According to PBEsol, TaNb2GaB4 [P-6m2] has a volume of 11 Å³/atom.
At the r2SCAN+rVV10 level, La3BiSe3 [C2, no. 5] shows a volume of 28 Å³/atom.
According to r2SCAN, Zn7Al [R-3m, no. 166] has a volume of 15 Å³/atom.
At the PBEsol level, TaAu [Pm-3m, no. 221] shows a volume of 17 Å³/atom.
According to PBEsol, zircon-type LuAsO4 has a volume of 13 Å³/atom. Experimentally, LuAsO4 (I41/amd) has a volume of 12.53 Å³/atom (diffraction).
According to PET-MAD-S 1.6 (machine-learned potential), YGaN2 [P-4m2] has a volume of 15 Å³/atom.
At the r2SCAN level, Ti3Pt4Sb4 [I-42m] shows a volume of 21 Å³/atom.
According to r2SCAN+rVV10, RbAsSe2 [P-1, no. 2] has a volume of 32 Å³/atom. When RbAsSe2 (C2/c) is measured, the volume is 32.94 Å³/atom (diffraction).